Computed values

KLi2Bi intermetallic (Fm-3m)
functional: HSE06
calculated direct gap Eg^dir: 1.22 eV
crystal density: 4.43 g/cm3
energy above the convex hull of competing phases: 68 meV per atom

PbCuAsO4 (P-1)
functional: HSE06
calculated direct gap Eg^dir: 3.41 eV

Li2ZnSiSe4 (Pna21)
functional: HSEsol
calculated direct gap Eg^dir: 3.62 eV
crystal density: 3.95 g/cm3

LiYZr2O6 (lithium yttrium zirconium oxide) (Pmn2_1)
functional: HSE06
calculated direct gap Eg^dir: 5.84 eV

ZrSnO4 (zirconium tin oxide) (Pnc2)
functional: HSE06
calculated direct gap Eg^dir: 4.86 eV
calculated band gap with SOC: 4.84 eV

Nd2O3 (P-3m1)
functional: HSE06
remark: 4f levels left out
calculated direct gap Eg^dir: 5.66 eV
observed: Nd2O3 (C-form, Ia-3): optical gap 4.0 eV (film, 298 K, UV absorption edge)

AgHgOBr (P2_1/c)
functional: HSE06
calculated direct gap Eg^dir: 2.00 eV

demicheleite-(Cl) (BiSCl) (Pnma)
functional: HSE06+D3
calculated direct gap Eg^dir: 2.58 eV
crystal density: 6.26 g/cm3
energy above the convex hull of competing phases: -27 meV per atom
observed: band gap 1.9 eV (powder), density 6.04 g/cm³ (298 K, X-ray)

Sc(OH)2Br (P6_3/mmc)
functional: r2SCAN+rVV10
calculated direct gap Eg^dir: 2.29 eV

SrGeOSe2 (P2_12_12_1)
functional: HSE06
calculated direct gap Eg^dir: 3.44 eV
observed: band gap 3.16 eV (UV-vis diffuse reflectance)

Rb2LaNb2O7Cl (P4/mmm)
functional: HSE06
calculated direct gap Eg^dir: 2.97 eV

PtO (P42/mmc)
functional: HSE06
calculated direct gap Eg^dir: 1.03 eV

LaAgO2 (lanthanum silver oxide) (P2_1/c)
functional: HSE06
calculated direct gap Eg^dir: 2.61 eV

BiAuBr6 (bismuth gold bromide) (C2/c)
functional: HSE06
calculated direct gap Eg^dir: 2.28 eV

ZnCo4SiO8 (Imm2)
functional: r2SCAN+U
calculated direct gap Eg^dir: 1.15 eV

CaTiN2 (P4/nmm)
functional: r2SCAN
calculated direct gap Eg^dir: 1.17 eV

CsTaB2O6 (Pmn21)
functional: HSE06
calculated direct gap Eg^dir: 5.37 eV
crystal density: 4.89 g/cm3
energy above the convex hull of competing phases: -35 meV per atom

Ge2Cl3F (Cm)
functional: HSE06
calculated direct gap Eg^dir: 2.30 eV

KNaS (potassium sodium sulfide) (Pnma)
functional: HSE06
calculated direct gap Eg^dir: 3.61 eV

BaMgSe2 (barium magnesium selenide) (Cmc2_1)
functional: HSE06
calculated direct gap Eg^dir: 3.17 eV

CsPdF3 (cesium palladium fluoride) (R-3m)
functional: HSE06
calculated direct gap Eg^dir: 3.88 eV
crystal density: 5.34 g/cm3
energy above the convex hull of competing phases: 42 meV per atom

LiBeCl3 (lithium beryllium chloride) (C2/m)
functional: r2SCAN0
calculated direct gap Eg^dir: 8.83 eV
crystal density: 1.95 g/cm3
energy above the convex hull of competing phases: 30 meV per atom

BiCuI4 (bismuth copper iodide) (Imma)
functional: HSE06
calculated direct gap Eg^dir: 1.85 eV

Li2CeF6 (lithium cerium fluoride) (P-31m)
functional: HSE06
calculated direct gap Eg^dir: 5.13 eV

tetragonal CsPb2Cl5
functional: HSE06
calculated direct gap Eg^dir: 4.95 eV

NaNdS2 (sodium neodymium sulfide) (R-3m)
functional: HSE06
remark: 4f levels left out
calculated direct gap Eg^dir: 3.61 eV

Cs2S2 (cesium sulfide) (Immm)
functional: r2SCAN+rVV10
calculated direct gap Eg^dir: 2.15 eV

UNbO4(OH)2 (Pc)
functional: HSE06
calculated direct gap Eg^dir: 3.51 eV

Rb2Pd3Te4 (rubidium palladium telluride) (R-3m)
functional: HSE06
calculated direct gap Eg^dir: 1.26 eV

ordered HfI0.5Br1.5 (Cm)
functional: HSE06
calculated direct gap Eg^dir: 1.21 eV

NaMoSe2 (sodium molybdenum selenide) (P-1)
functional: HSEsol
calculated direct gap Eg^dir: 1.24 eV
crystal density: 6.03 g/cm3
energy above the convex hull of competing phases: 66 meV per atom

Cs2ThF6 (cesium thorium fluoride) (Fm-3m)
functional: HSE06
calculated direct gap Eg^dir: 8.17 eV
crystal density: 4.32 g/cm3
energy above the convex hull of competing phases: 124 meV per atom